Calculated properties

Formula & Symmetry & System & measured & Theory & Result \\
\hline
K2CdHfTe4 & P2/m & - & - & r2SCAN+rVV10 & V$_{zz}$(Cd) 8.45 ×10²¹ V/m²; η of the EFG at Cd 0.03; V$_{zz}$(Hf) -6.04 ×10²¹ V/m²; η of the EFG at Hf 0.38; absolute value of eQV_zz/h at the hafnium nucleus 492 MHz; highest NQR transition frequency for Hf 104 MHz \\
SnNi$_{8}$Sc$_{3}$ & #160 & - & - & DFT (r2SCAN) & bare plasma frequency ω$_{pl}$ 2.68 eV; Fermi-surface rms average of v$_{F}$ 2.12 ×10⁵ m/s; resistivity–mean free path product (ρλ) 15.4 ×10⁻¹⁶ Ω m²; lowest Drude plasma frequency 2.33 eV; ω$_{p}$,max 2.84 eV; figure of merit ρλ along the optimal transport axis 13.9 ×10⁻¹⁶ Ω m² \\
langasite-type lanthanum gallogermanate & - & - & - & DFT (r2SCAN) & powder d$_{eff}$ 1.63 pm/V; d$_{max}$ for E(2ω) ∥ E(ω) 2.36 pm/V; Miller's delta 0.074 pm/V \\
Ga$_{2}$LaGe$_{2}$ & #164 & neutral Ge self-interstitial, cell size N$_{atoms}$ = 30 & - & hybrid DFT (HSE06) & electronic DOS in a window of about ±0.4 eV centered on the Fermi energy 0.268 states/eV per atom \\
Zn$_{3}$CdO$_{4}$ & #115 & - & Zn3CdO4 (alloy, P63mc): band gap = 2.46 eV (film, near-band-edge luminescence) & r2SCAN0 & calculated smallest direct gap 2.773 eV \\
YbRbI$_{3}$ & #62 & - & - & r2SCAN+rVV10 & V$_{zz}$(Rb) -1.02 ×10²¹ V/m²; η of the EFG at Rb 0.69; absolute value of eQV_zz/h at the rubidium nucleus 3.31 MHz; highest NQR transition frequency for Rb 1.78 MHz; V$_{zz}$(Yb) -4.27 ×10²¹ V/m²; η of the EFG at Yb 0.90 \\
MnFeSnSe3 & P21/m & - & - & r2SCAN+rVV10 & magnetic moment 0.0 μ_B/atom \\
rock salt titanium carbide & - & - & - & DFT-PBEsol & electronic DOS in a window of about ±0.2 eV centered on the Fermi energy 0.148 states/eV per atom \\
Ba$_{3}$PN & #62 & - & - & DFT (r2SCAN) & E$_{form}$ -0.9 eV per atom \\
GaIrRuZr & #216 & - & - & DFT (r2SCAN) & Ru–Ga nearest-neighbor distance 2.72 Å; Zr–Ir nearest-neighbor distance 2.72 Å; Zr–Ru nearest-neighbor distance 2.72 Å \\
Ni$_{2}$Sc$_{3}$Ge$_{3}$ & #63 & - & - & DFT (r2SCAN) & unscreened Drude plasma energy 2.63 eV; minimum unscreened plasma energy over polarizations 2.07 eV; lowest plasmon energy ħω_pl 16.54 eV; fraction of incident sunlight absorbed by an opaque specimen 49 %; daylight transmission at 10 nm thickness 27 %; bandwidth of hyperbolic dispersion 0.00 eV \\
TeSe & P1 & - & Se0.5Te0.5 (alloy, P3121): optical gap = 0.75 eV (approximate, nominal composition, optical absorption) & hybrid DFT (HSE06) & calculated band gap 1.0 eV \\
Cr$_{3}$AlZn$_{2}$S$_{8}$ & #166 & at a temperature of 300 K & - & DFT (r2SCAN) & lattice heat conductivity 19 W/mK; isotopically pure lattice thermal conductivity 19 W/mK; lattice thermal conductivity at a grain size of 100 nm 7.4 W/mK; phononic thermal diffusivity 9.1 mm²/s; C$_{V}$ per unit volume 2.03 MJ/(m³ K); heat-capacity-weighted anharmonic linewidth-to-frequency ratio in percent 0.72 \\
Cu$_{3}$AuPd & #15 & - & - & DFT-PBEsol & E$_{form}$ -0.1 eV per atom \\
Ag$_{2}$AsS$_{2}$ & #7 & - & - & AMSET (on r2SCAN's bands) & electron mobility in the photodiode 27.9 cm²/Vs; photodiode hole mobility μ$_{h}$ 7.5 cm²/Vs \\
GaBa$_{5}$Si$_{2}$ & #140 & - & - & DFT (r2SCAN) & number of electrons outside the atoms per formula unit 0.03 \\
AuMgY & #189 & - & - & DFT (r2SCAN) & lightness in the CIE L*a*b* color space 84; CIE 1976 a* coordinate -4; CIE b* 7; CIELAB chroma C* 8 \\
Y3Mg2Ag3 & Immm & - & - & DFT (r2SCAN) & V/N 24 Å3/atom \\
LiH$_{2}$SI & #51 & - & - & r2SCAN+rVV10 & m$_{e}$* 0.50 m_e \\
AlGaSe$_{2}$ & #62 & - & - & DFT-PBEsol & m$_{e}$* 0.33 m_e \\
NbTiLaO$_{6}$ & #33 & - & - & DFT (r2SCAN) & Ti–O nearest-neighbor distance 1.86 Å; Nb–O nearest-neighbor distance 1.87 Å; La–O nearest-neighbor distance 2.47 Å \\
CuMg$_{3}$Y$_{4}$ & #123 & - & - & DFT (r2SCAN) & 400–700 nm absorption cross section per volume of a sphere in water in the small-particle limit 22 μm²/μm³; 700–1350 nm absorption cross section per volume of a sphere in water in the small-particle limit 7.2 μm²/μm³ \\
Na$_{3}$NdB$_{2}$O$_{6}$ & #14 & - & - & DFT (r2SCAN) & m$_{e}$* 0.56 m_e \\
beta-Pb3(PO4)2 & R-3m & - & bulk modulus = 43.93 GPa (trigonal high-pressure phase, 298 K, fit to data at 1.8-6 GPa, extrapolated to zero pressure, compression); Pb3(PO4)2 (C2/c): density = 7.45 g/cm³ & r2SCAN+rVV10 & shear modulus 14.4 GPa; elastic modulus (E) 40.8 GPa; Poisson ratio (ν) 0.42; mass per unit volume 7.78 g/cc; bulk modulus of elasticity 83.5 GPa; universal anisotropy index A^U 13 \\